First-principles data

- AlGa2N3 (space group C2221, orthorhombic): HSE06 calculated lowest direct band-gap energy E_dir 3.810 eV [observed: AlGa2N3 (alloy, P63mc): band gap 4.09 eV (film, photoluminescence peak)]
- Ag2SiS3 (space group P21/c, monoclinic): GW (G0W0 from r²SCAN) calculated lowest direct band-gap energy E_dir 2.692 eV
- RhRbTe2 (space group P-3m1, trigonal), cell parameters taken from KRhTe2: GW (G0W0 from r²SCAN) calculated lowest direct band-gap energy E_dir 1.489 eV
- ZrS3 (space group Cmcm, orthorhombic): DD-r²SCANH calculated lowest direct band-gap energy E_dir 2.137 eV [observed: ZrS3 (ZrSe3 type, P21/m): smallest direct gap 2.57 eV (single crystal, E perpendicular to b, optical absorption)]
- CaRbH3 (space group Pm-3m, cubic): HSE06 calculated lowest direct band-gap energy E_dir 4.460 eV
- Hf3Ba4O10 (space group I4/mmm, tetragonal), uniaxial strain ∥ [001]: -3%: HSE06 calculated lowest direct band-gap energy E_dir 5.139 eV, uniaxial stress (tension positive) -7.770 GPa
- Lu2SeO5 (space group Aem2, orthorhombic), cell parameters taken from Bi2SeO5: DD-RSH-CAM calculated lowest direct band-gap energy E_dir 7.226 eV
- MgBe2Te3 (space group Cc), (010) surface, 6.3 Å film: HISS calculated lowest direct band-gap energy E_dir 2.983 eV
- TiZr2HfO8 (space group P-42m, tetragonal): evGW@r²SCAN calculated lowest direct band-gap energy E_dir 6.194 eV
- AgSeO2F (space group P21/m, monoclinic): r²SCAN calculated lowest direct band-gap energy E_dir 2.497 eV
- C7H5Cl2NO2 (space group P-1, triclinic): RS-DDH calculated lowest direct band-gap energy E_dir 5.110 eV
- Au2RbPSe4(010) slab (space group I222, orthorhombic), t_film = 4.0 Å: HSE06 calculated lowest direct band-gap energy E_dir 3.020 eV
- Al3Ga5As8 (space group P3m1, trigonal): GGA-PBEsol calculated lowest direct band-gap energy E_dir 0.730 eV
- LiHg2GaTe4 (space group I-4): GGA-PBEsol calculated lowest direct band-gap energy E_dir 0.494 eV
- BaAg2GeSSe3 (space group P1), +2% uniaxial strain along [100]: GW (G0W0 from r²SCAN) calculated lowest direct band-gap energy E_dir 1.588 eV
- tI16-B2CO, at 2.5 GPa: GGA-PBEsol calculated lowest direct band-gap energy E_dir 3.565 eV
- CdZn3O4 (space group R-3m), -1% biaxial strain in the (0001) plane: HSE06 calculated lowest direct band-gap energy E_dir 1.960 eV, median energy of optical transitions 9.185 eV [observed: CdZn3O4 (alloy, P63mc): band gap 2.46 eV (film, near-band-edge luminescence)]
- CdHgSSe (space group Cm, monoclinic): HSE06 calculated lowest direct band-gap energy E_dir 0.915 eV
- MgZnO2 (space group Pmmn), +1% biaxial strain in the (100) plane: r²SCAN calculated lowest direct band-gap energy E_dir 3.491 eV [observed: MgZnO2 (alloy, P63mc): band gap 4.5 eV (film)]
- Al3InP3As (space group Pmm2, orthorhombic), (001)-plane biaxial strain: +1.5%: LDA (VWN) calculated lowest direct band-gap energy E_dir 1.433 eV
- ZnCa2NSb (space group P21/m, monoclinic), +1% biaxial strain parallel to (100), zero out-of-plane strain: vdW-DF3-opt1 calculated lowest direct band-gap energy E_dir 0.751 eV
- C3FN (space group P21/m, monoclinic), at 3 GPa: DD-r²SCANH calculated lowest direct band-gap energy E_dir 7.494 eV
- MgCdSe2 (space group P3m1): LDA calculated lowest direct band-gap energy E_dir 1.246 eV
- Ga2BN3 (space group Imm2), at 2.5 GPa: evGW@r²SCAN calculated lowest direct band-gap energy E_dir 4.685 eV